We ran r2SCAN+rVV10 on Rb3Re2OBr10 (I4/mmm) and found that its electron density of states mass is 6.1 m_e, its effective density of conduction states at 300 K is 3.8e+20 per cm³, its distance to the next conduction band of its spin is 0.44 eV, its hole mass is 9.8 m_e, its hole density of states mass is 5.5 m_e and its effective density of valence states at 300 K is 3.2e+20 per cm³.
When RuPt (Pmma, no. 51) is calculated with AM05+SOC, the density of states within about 0.4 eV of the Fermi level is 1.456 states/eV per atom.
When TaIrGa5 (P4/mmm) (on the lattice of ZrIrGa5) is calculated with PBEsol, the density of states within about 0.2 eV of the Fermi level is 0.419 states/eV per atom.
We ran r²SCAN on BiMgAtO6 (P312, no. 149) and found that its nearest neighbours (At–O) is 2.00 Å, its nearest neighbours (Mg–O) is 2.08 Å and its nearest neighbours (Bi–O) is 2.37 Å.
When C10H10FN2O2V (C2/c, no. 15) is calculated with r2SCAN+rVV10 shifted to the HSE06 gap, the onset of direct absorption at 1 per μm is 4.91 eV, the theoretical onset above band gap is 0.04 eV, the onset of direct absorption at 10 per μm is 5.46 eV, the direct absorption at 589 nm is 0.00 per μm and the efficiency of an ideal solar cell 0.5 μm thick by direct absorption is 0.0 %.
We ran r²SCAN on the Re/F-terminated diamond(110) metal-semiconductor junction and found that its interface energy is -1.77 J/m².
When gallium-site silicon (SiGa) in Ag2GaAlTe4 (I-4, no. 82) (growth conditions giving the lowest defect formation energy) is calculated with r2SCAN+rVV10 with HSE06 band edges (remark: further charges may be stable), the formation energy with Fermi level at valence band top (charge +1) is -0.07 eV, the formation energy with Fermi level at valence band top (charge 0) is 1.20 eV and the formation energy with Fermi level at valence band top (charge -1) is 2.37 eV.
We ran PBEsol on Ba2Sc2Ag2SeS5 (Cm, no. 8) and found that its transverse speed of sound in a polycrystal is 2.445 km/s and its elastic Debye temperature is 287.7 K.
When NiCl2(0001) with a ThTe(111) overlayer is calculated with r2SCAN+rVV10 (remark: this method failed a lab check: work of separation), the work of separation is 1.59 J/m².
When NbW5Mo (Fmm2) (-2% biaxial strain in the (010) plane) is calculated with r²SCAN (remark: doubtful), the energy relative to the unstrained cell is 21.95 meV/atom.
When Ba2LaRuO6 (R-3) (+0.75% biaxial strain in the (0001) plane) is calculated with HSE06 (remark: not the ground state), the lowest optical phonon at the zone centre (negative if imaginary) is 56.37 cm⁻¹.
When TiNi2Ga (P4/mmm, no. 123) is calculated with r²SCAN, the formation energy is -0.42 eV per atom. Measurements on TiNi2Ga (Fm-3m) find a formation enthalpy of -170 kJ/mol, or -0.4405 eV/atom (298 K, direct reaction calorimetry).
We ran r2SCAN+rVV10 on hexagonal MoS2(0001) with a Na(110) overlayer and found that its shortest distance across is 2.72 Å and its interface dipole is -1.75 eV.
When InAsO4 (I41/a, no. 88) is calculated with HSE06, the volume is 10.9 Å³ per atom.
We ran r2SCAN+rVV10 shifted to the HSE06 gap on C2H8BrN (C2/c, no. 15) and found that its onset of direct absorption at 1 per μm is 6.32 eV, its theoretical onset above band gap is 0.22 eV, its onset of direct absorption at 10 per μm is 6.58 eV, its direct absorption at 589 nm is 0.00 per μm and its efficiency of an ideal solar cell 0.5 μm thick by direct absorption is 0.0 %.
We ran HSE06 on KPb2PuBr8 (P2/m) and found that its theoretical least direct gap is 3.31 eV.
When 3R-MoSSe (under an applied pressure of 6 GPa) is calculated with r2SCAN+D3(BJ), the lowest optical phonon at the zone centre (negative if imaginary) is 219.7 cm⁻¹.
We ran vdW-DF2 on CoPd4Zn (P4/mmm) and found that its density of states within about 0.2 eV of the Fermi level is 0.743 states/eV per atom, its spin polarisation near the Fermi level is -56.61 % and its largest spin moment on one atom is 1.971 μB.
When Ni3(PO4)2 (R-3m, no. 166) is calculated with r2SCAN+U, the mass that the first step gives off as O2 is 4.4 %.
We ran r²SCAN on LaYPd6 (P4/mmm, no. 123) and found that its elastic constant (C11) is 186 GPa, its elastic constant (C12) is 96.4 GPa, its elastic constant (C13) is 98.2 GPa, its elastic constant (C33) is 187 GPa, its elastic constant (C44) is 58.6 GPa and its elastic constant (C66) is 58.7 GPa.
We ran r2SCAN+rVV10 on the CuZn(110)/Si-terminated FeSi-type CoSi(111) interface and found that its work of separation is 3.13 J/m², its work of adhesion (at most twice the metal's surface energy) is 3.13 J/m², its contact angle is 20 degrees and its spacing is 1.24 Å.
We ran r²SCAN on Sr2InO3F (P4/nmm, no. 129) (remark: has imaginary modes; without LO-TO splitting) and found that its highest zone-center phonon is 656 cm⁻¹.
When CsNi(SeO4)2 (R-3, no. 148) is calculated with r2SCAN+U, the magnetic moment is 0.00 μB per atom.
When Y3Sc2(11-20) surface (R-3m, no. 166) (6.8-Å-thick slab) is calculated with r2SCAN+SOC, the density of states within about 0.2 eV of the Fermi level is 2.082 states/eV per atom.
We ran r2SCAN with HSE06 band edges on interstitial Al in InAl3As4 (P-43m) (in the growth that favours it most) (remark: further charges may be stable) and found that its formation energy with Fermi level at valence band top (charge +3) is 0.36 eV, its formation energy with Fermi level at valence band top (charge +2) is 1.31 eV, its formation energy with Fermi level at valence band top (charge +1) is 2.40 eV and its formation energy with Fermi level at valence band top (charge 0) is 4.48 eV.
We ran r2SCAN+U on CaNiSi2O6 (C2/c, no. 15) and found that its electron effective mass is 37.00 electron masses.
We ran DSH on C4Br4S3 (P-1, no. 2) (biaxially strained by +0.75% in the (010) plane) and found that its theoretical band gap is 4.05 eV.
When Hf5Ru4Ag (P4/mmm) is calculated with r²SCAN, the colour CIELAB (L*) is 75, the colour CIELAB (a*) is 0.00, the colour CIELAB (b*) is 5 and the colour CIELAB (C*) is 5.
We ran r²SCAN on Sr2AgSn6 (Amm2, no. 38) and found that its absorption of a small sphere in water (400 to 700 nm) is 20 μm²/μm³ and its absorption of a small sphere in water (700 to 1350 nm) is 3.6 μm²/μm³.
We ran HSE06 on PbSn2S2Se (Cmc21, no. 36) and found that its formation energy is -0.45 eV per atom.
When Zn2CoF6 (C2/c, no. 15) is calculated with r2SCAN+U shifted to the HSE06 gap, the onset of direct absorption at 1 per μm is 5.28 eV, the theoretical onset above band gap is 0.77 eV, the onset of direct absorption at 10 per μm is 6.94 eV, the direct absorption at 589 nm is 0.00 per μm and the efficiency of an ideal solar cell 0.5 μm thick by direct absorption is 0.0 %.
We ran r2SCAN shifted to the HSE06 gap on BiCdIrO6 (P-31c, no. 163) and found that its refractive index at long wavelengths is 4.33, its electronic permittivity is 18.7, its refractive index at 589 nm is 2.93, its birefringence at long wavelengths is 2.161, its birefringence at 589 nm is 0.319 and its onset of direct absorption at 1 per μm is 0.89 eV.